With PET-OMAD-S (machine-learned potential), we obtain for CsCl-type TaW an average linear thermal expansion coefficient at 300 K of 6.720 ppm/°C, an overall Grueneisen parameter (T = 300 K) of 1.943, a heat capacity at 300 K under constant pressure of 48.54 J/(mol K) and an entropy (298.15 K) of 73.44 J/(mol K).
With DFT-PBEsol, we obtain for hexagonal Li3P (P63/mmc) a frequency of the lowest Γ-point optical mode (negative values denote imaginary frequencies) of 132.0 cm^-1, an average linear thermal expansion coefficient at 300 K of 21.16 ppm/°C, a CTE perpendicular to c at 300 K of 23.56 ppm/°C, an α$_{c}$ at 300 K of 16.37 ppm/°C, an overall Grueneisen parameter (T = 300 K) of 1.100 and a heat capacity at 300 K under constant pressure of 84.08 J/(mol K).
In experiments on AlP (F-43m), the linear thermal expansion coefficient is 4.5 10⁻⁶/K (300 K), the heat capacity is 42 J/(mol K) (298 K) and the standard entropy is 11.3 cal/(mol K) (298 K). Calculations on B3 aluminum monophosphide (AlP) with DFT (LDA) yield an average linear thermal expansion coefficient at 300 K of 2.718 ppm/°C, an overall Grueneisen parameter (T = 300 K) of 0.432, a heat capacity at 300 K under constant pressure of 41.14 J/(mol K) and an entropy (298.15 K) of 42.14 J/(mol K).
Measurements on Co2SiO4 (olivine, Pnma) find a standard entropy of 142.6 J/(mol K) (single crystal, 298.15 K, integration of adiabatic calorimetry heat capacity) and a heat capacity of 133.4 J/(mol K) (298 K). With PBEsol, harmonic, we obtain for dicobalt silicate (Co$_{2}$SiO$_{4}$) (I-42d) a ratio of upper to lower edge frequency of the lowest phonon band gap (PBEsol, 1 if no gap) of 1.16, a ZPE (PBEsol) of 74.8 meV atom⁻¹, a vibrational entropy at 298 K (PBEsol) of 135.1 J/(mol K) and a PBEsol harmonic phonon heat capacity C$_{V}$ at 298 K of 125.3 J/(mol K).
With PBEsol, harmonic, we obtain for DyAuIn (P-62m) a vibrational entropy at 298 K (PBEsol) of 135.3 J/(mol K), a lowest cell-doubling zone-boundary phonon frequency from PBEsol (imaginary frequencies given as negative) of 18 cm^-1, a highest Γ-point phonon frequency without LO-TO splitting (PBEsol) of 157 cm^-1, a PBEsol mean phonon frequency ⟨ω⟩ of 100 cm^-1, a ZPE (PBEsol) of 18.7 meV atom⁻¹ and a ratio of upper to lower edge frequency of the lowest phonon band gap (PBEsol, 1 if no gap) of 1.
Measurements on CuInTe2 (I-42d) find a linear thermal expansion coefficient of 7.1 10⁻⁶/K (chalcopyrite, 300 K) and a standard entropy of 180.8 J/(mol K) (298 K, integrated from measured Cp, low-temperature calorimetry). With PET-OMAD-S (machine-learned potential), we obtain for copper indium ditelluride (CuInTe$_{2}$) (I-42d) an average linear thermal expansion coefficient at 300 K of 7.559 ppm/°C, an overall Grueneisen parameter (T = 300 K) of 0.815, a heat capacity at 300 K under constant pressure of 97.24 J/(mol K) and an entropy (298.15 K) of 175.88 J/(mol K).
Calculations on Sr$_{2}$Ac$_{2}$N$_{3}$H (R-3m) (temperature: 300) with PET-OMat, anharmonic (SCPH), at 300 K, on a structure that the potential relaxed and DFT didn't yield a volume at 300 K from SCPH with a machine-learned potential of 21.15 Å^3/atom and a SCPH vibrational entropy S$_{vib}$ at 300 K (MLIP) of 246.4 J/(mol K).
Calculations on ZnBrCl (Pna21) with PBEsol, harmonic yield a ratio of upper to lower edge frequency of the lowest phonon band gap (PBEsol, 1 if no gap) of 1.49, a ZPE (PBEsol) of 26.2 meV atom⁻¹ and a vibrational entropy at 298 K (PBEsol) of 125.7 J/(mol K).
With PBEsol, harmonic, we obtain for Li$_{3}$YSb$_{2}$ (P-3m1) (element: Sb) a ratio of upper to lower edge frequency of the lowest phonon band gap (PBEsol, 1 if no gap) of 1.21, a ZPE (PBEsol) of 39.1 meV atom⁻¹, a vibrational entropy at 298 K (PBEsol) of 183.6 J/(mol K), an average Sb vibrational frequency (PBEsol) of 103 cm^-1, a PBEsol ⟨F⟩ of Sb of 92 N/m and a PBEsol rms displacement of Sb along one axis at 0 K of 0.0391 angstrom.
In experiments on GeO2 (P42/mnm), the linear thermal expansion coefficient is 4.51 10⁻⁶/K (tetragonal, 300 K, directional average), the linear thermal expansion coefficient is 7.01 10⁻⁶/K (tetragonal, in the basal plane, 300 K), the linear thermal expansion coefficient is 1.7 10⁻⁶/K (rutile, along c, 298 K), the Grüneisen parameter is 1.166 (rutile, 293 K, thermal, from Hill average bulk modulus, ultrasonic pulse) and the heat capacity is 50.166 J/(mol K) (tetragonal, 298 K). With DFT-PBEsol, we obtain for rutile germanium(IV) oxide (GeO2) a frequency of the lowest Γ-point optical mode (negative values denote imaginary frequencies) of 150.7 cm^-1, an average linear thermal expansion coefficient at 300 K of 5.463 ppm/°C, a CTE perpendicular to c at 300 K of 6.876 ppm/°C, an α$_{c}$ at 300 K of 2.637 ppm/°C, an overall Grueneisen parameter (T = 300 K) of 1.196 and a heat capacity at 300 K under constant pressure of 52.35 J/(mol K).
With DFT-PBEsol, we obtain for RuCoAl$_{2}$ (P4/mmm) a frequency of the lowest Γ-point optical mode (negative values denote imaginary frequencies) of 183.1 cm^-1, an average linear thermal expansion coefficient at 300 K of 8.524 ppm/°C, an overall Grueneisen parameter (T = 300 K) of 1.732, a heat capacity at 300 K under constant pressure of 90.08 J/(mol K) and an entropy (298.15 K) of 93.68 J/(mol K).
With DFT-PBEsol, we obtain for GaAlN$_{2}$ (R3m) a frequency of the lowest Γ-point optical mode (negative values denote imaginary frequencies) of 175.4 cm^-1, an average linear thermal expansion coefficient at 300 K of 3.542 ppm/°C, a CTE perpendicular to c at 300 K of 3.531 ppm/°C, an α$_{c}$ at 300 K of 3.565 ppm/°C, an overall Grueneisen parameter (T = 300 K) of 0.827 and a heat capacity at 300 K under constant pressure of 66.20 J/(mol K).
As measured, WO3 (P21/c) has a standard entropy of 18.1 cal/(mol K) (298 K) and a heat capacity of 72.8 J/(mol K) (298 K). With r2SCAN+D4, harmonic, we obtain for WO3 (R3c) a r2SCAN zero-point vibrational energy of 75.2 meV atom⁻¹, a S$_{vib}$(298 K, r2SCAN) of 75.2 J/(mol K) and a r2SCAN harmonic phonon heat capacity at 298 K of 72.4 J/(mol K).
Calculations on SnSi$_{3}$ (P3m1) with PET-OMAD-S (machine-learned potential) yield an entropy (298.15 K) of 106.80 J/(mol K).
With DFT-PBEsol, we obtain for TiSnS$_{4}$ (I-4) a frequency of the lowest Γ-point optical mode (negative values denote imaginary frequencies) of 72.94 cm^-1, an average linear thermal expansion coefficient at 300 K of 19.68 ppm/°C, an overall Grueneisen parameter (T = 300 K) of 0.531, a heat capacity at 300 K under constant pressure of 135.06 J/(mol K) and an entropy (298.15 K) of 201.36 J/(mol K).
With r2SCAN+rVV10, harmonic, we obtain for Cs6AuSbTe (Imm2) an edge wavenumber ratio ν$_{high}$/ν$_{low}$ for the first gap in the r2SCAN lattice vibration spectrum (1 in the absence of a gap) of 1.11, a r2SCAN zero-point vibrational energy of 9.5 meV atom⁻¹ and a S$_{vib}$(298 K, r2SCAN) of 561.6 J/(mol K).